Crystal, Symmetry, Case, Method, Result, expt.
shandite Ni3Sn2S2, -, "neutral vacant sulfur site, S-rich", r2SCAN, unrelaxed formation energy 2.66 eV; change of net moment 0.0 μB, -
AgCuAl2O4, "P-6m2, hexagonal", at T = 300 K, r2SCAN, lattice thermal conductivity (a) 45 W/(m K); lattice thermal conductivity (b) 45 W/(m K); lattice thermal conductivity (c) 32 W/(m K), -
Cu(IO3)2, P21/m, "(103) surface, ending in I over IO3 (out of Cu2I2O6), 2 O, I, O (out of 3 O), Cu2IO3 (out of Cu2I2O6), 2 O, O and I, from the bulk band edges", r²SCAN+rVV10, surface ionization energy 4.60 eV, -
Sc6CrTe2, "P-62m, hexagonal", -, r2SCAN, states at the Fermi level per eV per atom of its element (Sc 3d) 0.77; states at the Fermi level per eV per atom of its element (Cr 3d) 0.36; states at the Fermi level per eV per atom of its element (Te 5s) 0.006; states at the Fermi level per eV per atom of its element (Te 5p) 0.053, -
indium(III) antimonide, "Pmna, orthorhombic", under uniaxial strain of -3% in the [001] direction, r2SCAN, volume 27.8 Å³/atom, unstrained InSb (F-43m): volume 33.85 Å³/atom (diffraction)
MgTaPt2, P4/mmm, -, PBEsol, density of states within about 0.4 eV of the Fermi level 0.422 states/eV per atom; shear modulus (Hill average) 95.90 GPa; Young's modulus (Hill average) 244.2 GPa; elastic constant C11 343.1 GPa; elastic constant C12 82.64 GPa; elastic constant C13 130.5 GPa, -
Sr8In2Sn, "C2/m, monoclinic", -, r2SCAN, log moment slope with log volume 0.83; hydrostatic bulk modulus 19.4 GPa, -
LiAg2IrF8, "P2/m, monoclinic", -, HSE06, sizes of the largest moments within atomic spheres (Ir) 0.57 μB; sizes of the largest moments within atomic spheres (Ag) 0.31 μB, -